With WC, we obtain for cubic potassium tetrahydridoborate in F-43m a volume of 11.5 Å³ per atom. Measurements on KBH4 (P42/nmc) find a volume of 12.01 Å³/atom (diffraction). Calculations on Cs3HSe in Pmmn with r2SCAN+rVV10 yield an energy above hull of 40 meV/atom, a cohesive energy of 2.35 eV/atom and a density of 4.29 g/cm³. With r²SCAN, we obtain for Sr2Mg4SnGe3 in P-4m2 a formation energy of -0.48 eV per atom. Calculations on ZnSiPAs in I2_12_12_1 with GGA-PBEsol yield a volume of 19.9 Å³ per atom. Calculations on CsCuZrSe3 in Cmcm with r2SCAN with spin–orbit coupling yield a r2SCAN gap with the coupling of 0.48 eV. Calculations on SrCu2Te2 in I4/mmm with PET-MAD-S 1.6+D3(BJ) (machine-learned potential) (remark: doubtful: the cell is unstable against strain in DFT) yield a bulk modulus of 54 GPa. With Boltzmann equation in r2SCAN, we obtain for KBeHCl2 in Pnma (temperature: 300) a mean width of the phonons, as a share of their frequency, at 300 K by the Boltzmann equation in r2SCAN of 8.47 %. With r2SCAN+rVV10, corrected for spin-orbit coupling, we obtain for copper zinc tin sulphide in I-4 a calculated least direct gap of 0.48 eV. With r2SCAN with HSE06 band edges, we obtain for Ga on Sn's site in Ga4SnS7 in Pc (in the growth that favours it most) (remark: further charges may be stable) a formation energy with Fermi level at valence band top (charge +1) of -0.32 eV, a formation energy with Fermi level at valence band top (charge 0) of 1.17 eV and a formation energy with Fermi level at valence band top (charge -1) of 2.60 eV. Calculations on C14H17NO5 in P2_1 with r2SCAN+rVV10 yield an electron density of states mass of 10 m_e, an effective density of conduction states at 300 K of 8.3e+20 per cm³, a distance to the next conduction band of 0.04 eV, a hole mass of 21 m_e, a hole density of states mass of 14 m_e and an effective density of valence states at 300 K of 1.3e+21 per cm³. With r²SCAN, we obtain for CrMn6Ge6 in P6/mmm a volume of 14.1 Å³ per atom. With r2SCAN+rVV10, we obtain for an orthorhombic Pd3B(001)/cubic La2Hf2O7(110) junction a shortest distance across of 1.35 Å and an interface dipole of 1.74 eV. Calculations on Ni3In2 in P-3m1 with PBEsol+SOC yield a density of states within about 0.2 eV of the Fermi level of 0.815 states/eV per atom. With r²SCAN, we obtain for AlAsO4 in P3121 a bulk modulus of 34 GPa. Measurements on it find a bulk modulus of 36 GPa (low-quartz type, single crystal, single-crystal X-ray diffraction in diamond-anvil cell). With r²SCAN, we obtain for SrCuGe in P-6m2 a width of hyperbolic range of 0.38 eV and a mean interband ε2 from 800 to 2500 nm of 13. Calculations on Tl2NiCl2F2 in C2/m with r2SCAN+U+rVV10 shifted to the HSE06 gap yield a refractive index at long wavelengths of 1.98, an electronic permittivity of 3.92, a refractive index at 589 nm of 2.04, a birefringence at long wavelengths of 0.059, a birefringence at 589 nm of 0.072 and a Abbe number of 24. Calculations on MoMnPt14 in P4/mmm with r²SCAN yield a formation energy of -0.23 eV per atom. With r²SCAN, we obtain for Li3CaCrN3 in R-3 a largest spin moment within a sphere of 0.55 μB. Calculations on Ta4Nb4Ru in I4/mmm with r²SCAN yield an elastic constant (C11) of 298 GPa, an elastic constant (C12) of 139 GPa, an elastic constant (C13) of 168 GPa, an elastic constant (C33) of 297 GPa, an elastic constant (C44) of 48.9 GPa and an elastic constant (C66) of 32.9 GPa. With r²SCAN, we obtain for CaCo2Ga3 in Cmcm a field gradient Vzz (Ca) of -2.17 ×10²¹ V/m², a field gradient's asymmetry (Ca) of 0.34, a quadrupole coupling size (Ca) of 2.14 MHz, a highest NQR line (Ca) of 0.454 MHz, a field gradient Vzz (Co) of -1.13 ×10²¹ V/m² and a field gradient's asymmetry (Co) of 0.36. Calculations on VBiO5 in C2/c with HSE yield a lowest optical phonon at the zone centre (negative if imaginary) of 35.23 cm⁻¹. With r²SCAN, we obtain for sodium metagallate in R-3m a vibrational free energy (50 K) of 63 meV/atom, a vibrational free energy (100 K) of 62 meV/atom, a vibrational free energy (200 K) of 55 meV/atom, a vibrational free energy (298 K) of 40 meV/atom, a vibrational free energy (600 K) of -42 meV/atom and a vibrational free energy (1000 K) of -208 meV/atom. With r²SCAN, we obtain for Zr3ZnN in Cmcm an interband ε2 (3 eV) of 11 and an interband ε2 (5 eV) of 8.1. Calculations on InAl4AsSb4 in I-4 (at 1 GPa) with HSE yield a lattice constant a of 9.642 Å, a lattice constant c of 6.101 Å, a density of 4.594 g/cm³, a mean distance to the nearest neighbour of 2.579 Å and a mean distance from the As site to its 4 nearest neighbours of 2.479 Å.